First-principles data

1. monoclinic ordered AgGaTe0.5S1.5 (space group C2): r2SCAN (remark: signs depend on the cell's orientation) piezoelectric stress coefficient e34 0.14 C m⁻², piezoelectric stress coefficient e36 0.14 C m⁻²
2. L12 CoPt3: PET-OMat-S (machine-learned potential) volume per atom 14.6 Å³/atom; vs lab value: volume 14.06 Å³/atom (diffraction)
3. orthorhombic La2Al2Sn (space group Cmcm): r2SCAN shortest Al–Al bond length 2.54 Å, nearest-neighbour bond length d(Al–Sn) 2.73 Å, nearest-neighbour bond length d(La–Sn) 3.31 Å, nearest-neighbour bond length d(La–Al) 3.37 Å
4. monoclinic Al4InGaP4As2 (space group Cm), +1.5% uniaxial deformation along [001]: PBEsol direction-averaged hole mass mh (harmonic mean) 0.245 m₀, energy relative to the unstrained structure 1.668 meV per atom, uniaxial stress σ (positive in tension) 1.656 GPa